We ran GGA-PBE on rhombohedral BaTiO3 (R3m) (+3% uniaxial strain along [0001]) and found that its V/N is 13.8 Å^3/atom. In experiments on unstrained BaTiO3 (R3m), the volume is 12.85 Å³/atom (diffraction).
When NaCrTc2O6 (R3) is calculated with r²SCAN+U, the V/N is 10.9 Å^3/atom.
We ran r²SCAN+D4 on AcAsS (P4mm) and found that its V/N is 26.2 Å^3/atom.
We ran GGA-PBE on SrCeO3 (P3m1) and found that its V/N is 15.7 Å^3/atom.
When AcTaO4 (P21/c) is calculated with r2SCAN meta-GGA, the V/N is 14.3 Å^3/atom.
We ran r2SCAN meta-GGA on Ti2Os (P-3m1) and found that its V/N is 15.3 Å^3/atom.
When cristobalite-type boron arsenate (I-4) is calculated with GGA-PBEsol, the V/N is 11.6 Å^3/atom. When BAsO4 (I-4) is measured, the volume is 11.26 Å³/atom (diffraction).
When α-ThSi2-type strontium disilicide (biaxially strained by -1.5% in the (110) plane) is calculated with PET-OMat-S (machine-learned potential), the V/N is 22.6 Å^3/atom. In the lab, unstrained SrSi2 (I41/amd) shows a volume of 22.63 Å³/atom (diffraction).
We ran r2SCAN meta-GGA on NaMn2ScO6 (Pmmn) and found that its V/N is 9.7 Å^3/atom.
We ran PBE+D3 on Bi2OS2 (P4/nmm) and found that its V/N is 22.3 Å^3/atom.
We ran r2SCAN meta-GGA on Ca2OsH6 (Fm-3m) and found that its V/N is 10.4 Å^3/atom.
When AlAg (P4/mmm) is calculated with EAM (force field), the V/N is 16.7 Å^3/atom. Experiment gives AlAg (R-3m) a volume of 17.18 Å³/atom (diffraction).
We ran HSE06 hybrid DFT on BiBO3 (R-3c) and found that its V/N is 13.0 Å^3/atom. Experiment gives BiBO3 (P21/c) a volume of 13.07 Å³/atom (diffraction).
We ran BLYP on cubic boron arsenide (F-43m) and found that its V/N is 14.5 Å^3/atom. When BAs (F-43m) is measured, the volume is 13.63 Å³/atom (diffraction).
When VPd2 (Immm) is calculated with DFT-LDA, the V/N is 13.5 Å^3/atom. Measurements on it find a volume of 14.18 Å³/atom (diffraction).
When K3Ag2Cu2O8 (P-1) is calculated with r2SCAN meta-GGA, the V/N is 15.8 Å^3/atom.